Calculated properties

## K2LiPaO4 (potassium lithium protactinium oxide) [#10]
r2SCAN meta-GGA results
electron density-of-states effective mass: 5.3 mₑ
Nc at 300 K: 3.1e+20 cm^-3
gap to the next-higher conduction band: 0.36 eV
hole effective mass: 3.9 mₑ
density of states effective mass of holes: 6.5 mₑ
Nv at 300 K: 4.1e+20 cm^-3

## In3GaO6 [R-3], interstitial H, in the growth that favours it most
r2SCAN with HSE06 band edges results
defect formation energy ΔHD,q (q = +1, EF = EV): -1.72 eV
defect formation energy ΔHD,q (q = 0, EF = EV): 1.25 eV

## La3ZnAlS7 [P63]
r2SCAN meta-GGA results
static relative permittivity: 15.3

## In7GaO12 (indium gallium oxide) [#15], point defect Mg_Ga
DD-RSH-CAM results
remark: further charges may be stable
(0/-) CTL above the VBM: 1.65 eV
(0/-) CTL below the CBM: 2.10 eV

## C9H18B10 [P-1]
r2SCAN+rVV10 results
effective mass mn* for electrons 4° away from the a axis: 5.5 mₑ

## Hf-Sn compound Hf3Sn [#221]
r2SCAN meta-GGA results
interband ε2 at 3 eV: 14
interband ε2 at 5 eV: 8.5

## HfSi [Fm-3m]
MS-PBEl results
volume: 19.0 Å3/atom
lab value: HfSi (Pnma): volume 16.97 Å³/atom (diffraction)

## a-O66.67Zr33.33, point defect Hf_Zr, site-averaged, EF at the VBM, relative to hcp Hf and ω-Zr
r2SCAN meta-GGA results
remark: the same calculation in HSE06 failed its lab check; a learned potential made the glass
ΔEf (charge state +1): -0.44 eV
ΔEf (charge state 0): -0.19 eV
ΔEf (charge state -1): 3.62 eV

## Zn4CrSe5 [Cm]
r2SCAN meta-GGA results
logarithmic volume derivative of the magnetic moment: 0.17
B: 63.0 GPa

## RbPb2YCl8 (rubidium lead yttrium chloride) [#10]
r2SCAN+rVV10 results
average Bader volume per Rb atom: 27.0 Å^3
average Bader volume per Pb atom: 25.2 Å^3
average Bader volume per Y atom: 14.1 Å^3
average Bader volume per Cl atom: 34.8 Å^3

## alunite (KAl3S2O14H6)
HSE06 hybrid DFT results
calculated min. direct gap: 8.26 eV
calculated energy gap including spin-orbit interaction: 7.77 eV

## Sc2UO6 (scandium uranium oxide) [#136]
r2SCAN meta-GGA results
electron density-of-states effective mass: 26 mₑ
Nc at 300 K: 3.3e+21 cm^-3
gap to the next-higher conduction band: 0.00 eV
hole effective mass: 2.1 mₑ
density of states effective mass of holes: 4.5 mₑ
Nv at 300 K: 2.4e+20 cm^-3

## Cu3Pd(P2O7)2 [P-1]
r2SCAN+rVV10 results
total magnetic moment per atom: 0.00 μB/atom

## Mg2GeO4 [Fd-3m], at 3 GPa
PET-OMat-S (machine-learned potential) results
lowest q = 0 optical phonon frequency ν_opt (minus sign if imaginary): 199.9 cm⁻¹
direction-averaged lattice contribution to the thermal conductivity at 300 K: 34.45 W/(m K)
κl,avg (300 K, no isotope scattering): 36.10 W/(m K)

## LuRhSn [P-62m]
r2SCAN meta-GGA results
worst-axis ρ0λ: 21.8 ×10⁻¹⁶ Ω m²

## BaZnAlSi2 (barium zinc aluminum silicide) [#119], (100) facet, thickness t = 6.7 Å
HSEsol results
workfunction: 3.43 eV

## Mn2Ir3Al [Cmmm]
r2SCAN meta-GGA results
total magnetic moment per atom: 0.00 μB/atom

## Mg4TeS3 [#215]
vdW-DF2 results
volume: 26.9 Å3/atom

## CaPtAl5 [P4/mmm]
r2SCAN meta-GGA results
bare Drude plasma energy: 5.06 eV
lowest bare plasma energy over all polarisations: 3.91 eV
lowest bulk plasmon energy: 15.28 eV
localized surface plasmon resonance quality factor −ε1/ε2 at 633 nm: 0.16
solar absorptance of an opaque sample: 40 %
daylight transmittance of a 10 nm film: 20 %

## film of Ni2Si(100) (Pnma) on SrWO4(112) (I41/a)
r2SCAN+rVV10 results
closest atomic contact across the interface: 1.92 Å
interface dipole barrier: 0.86 eV

## RhAuBi2 [P-3m1]
r2SCAN meta-GGA results
volume: 23.4 Å3/atom

## Sc-Mg-Al compound Sc5MgAl6 [#71]
r2SCAN meta-GGA results
C11: 174 GPa
C12: 72.3 GPa
C13: -13.0 GPa
C22: 86.2 GPa
C23: 71.3 GPa
C33: 177 GPa

## Na4P3 (sodium phosphide) [#63]
r2SCAN meta-GGA results
ΔEf: -0.51 eV per atom

## ScPdPtZn [F-43m]
r2SCAN meta-GGA results
ΔEf: -0.93 eV per atom